Experimentally, unstrained SnGaSrH (P3m1) has a volume of 22.59 Å³/atom (diffraction). Calculations on SnGaSrH (space group P3m1, No. 156) (under biaxial strain of +1.6% in the (0001) plane) with r²SCAN yield a volume per atom of 23 Å³ per atom. Calculations on NbTi$_2$H (space group I$\bar{4}$m2, No. 119) with r²SCAN yield a volume per atom of 14 Å³ per atom. Calculations on Ru$_3$ReTi$_2$Ge$_2$ (space group Pn$\bar{3}$m, No. 224) with r²SCAN yield a volume per atom of 14 Å³ per atom. With r²SCAN, we obtain for KMo2Br5F2 (space group C2) a volume per atom of 26 Å³ per atom. Measurements on ScS (Fm-3m) find a volume of 17.23 Å³/atom (diffraction). Calculations on B1 ScS with DFT-LDA yield a volume per atom of 17 Å³ per atom. In experiments on BaTe (Fm-3m), the volume is 42.62 Å³/atom (diffraction). With r²SCAN, we obtain for BaTe (space group F$\bar{4}$3m, No. 216) a volume per atom of 60 Å³ per atom. With PET-MAD-S 1.6 (machine-learned potential), we obtain for CuAu-ordered AlGaN$_2$ (under biaxial strain of -1% in the (001) plane) a volume per atom of 11 Å³ per atom. Measurements on ZrTe (P-6m2) find a volume of 23.68 Å³/atom (diffraction). Calculations on ZrTe (space group P-6m2) with r²SCAN yield a volume per atom of 24 Å³ per atom. As measured, LuAsO4 (I41/amd) has a volume of 12.53 Å³/atom (diffraction). Calculations on LuAsO4 (space group I41/amd) with r²SCAN yield a volume per atom of 13 Å³ per atom. In experiments on unstrained Li (Im-3m), the volume is 21.61 Å³/atom (293 K, diffraction). Calculations on bcc Li (under biaxial strain of -1.5% in the (001) plane) with optB88-vdW yield a volume per atom of 20 Å³ per atom. With r2SCAN+rVV10, we obtain for Na2TiBr6 (space group P-31m) a volume per atom of 28 Å³ per atom. Calculations on Si3GeSn2 (space group Imm2) with GGA-PBE yield a volume per atom of 26 Å³ per atom. Calculations on Nb$_2$HfN$_3$ (space group P2/m, No. 10) with PET-OMat-S (machine-learned potential) yield a volume per atom of 11 Å³ per atom. Calculations on Rb2KFeF5 (space group P-421m) with GGA-PBEsol yield a volume per atom of 18 Å³ per atom. With GGA-PBE, we obtain for L10 GaTi a volume per atom of 16 Å³ per atom. With r2SCAN+rVV10, we obtain for IrPSe (space group Pmn2$_1$, No. 31) a volume per atom of 17 Å³ per atom. With GFN1-xTB (tight binding), we obtain for InGaN2 (space group P-4m2) (+1% biaxial strain in the (110) plane) a volume per atom of 15 Å³ per atom. Measurements on CoSi2 (Fm-3m) find a volume of 12.87 Å³/atom (diffraction). With PET-OMAD-S (machine-learned potential), we obtain for CaF2-type CoSi$_2$ a volume per atom of 12 Å³ per atom. Calculations on IrCaSi$_3$ (space group I4mm, No. 107) with GGA-PBE yield a volume per atom of 18 Å³ per atom. With r²SCAN, we obtain for Rh$_4$KAs$_3$ (space group P4/mmm, No. 123) a volume per atom of 19 Å³ per atom. Calculations on ReLi$_2$I$_6$ (space group R32, No. 155) with r2SCAN+rVV10 yield a volume per atom of 33 Å³ per atom. Experimentally, Na2Te (Fm-3m) has a volume of 32.42 Å³/atom (diffraction). With SCAN, we obtain for Na2Te (space group Fm-3m) a volume per atom of 32 Å³ per atom. With r²SCAN, we obtain for CH2N2 (space group Fdd2) a volume per atom of 6 Å³ per atom. In experiments on CdS (F-43m), the volume is 24.81 Å³/atom (diffraction). With r²SCAN, we obtain for zinc-blende CdS (space group F$\bar{4}$3m, No. 216) a volume per atom of 25 Å³ per atom.